First-principles data

monoclinic CrS by r2SCAN+D4 → spin moment at the Cr site 3.29 μB; vs expt.: ordered moment 3.4 μB (for Cr, 77 K)
Cr7C3 (Pnma) by rVV10 → spin moment at the Cr site 0.00 μB
PdCrO2 (R-3m) by optB88-vdW → spin moment at the Cr site 2.21 μB; vs expt.: ordered moment 2.2 μB (delafossite, single crystal, for Cr, 2 K, single-crystal neutron diffraction)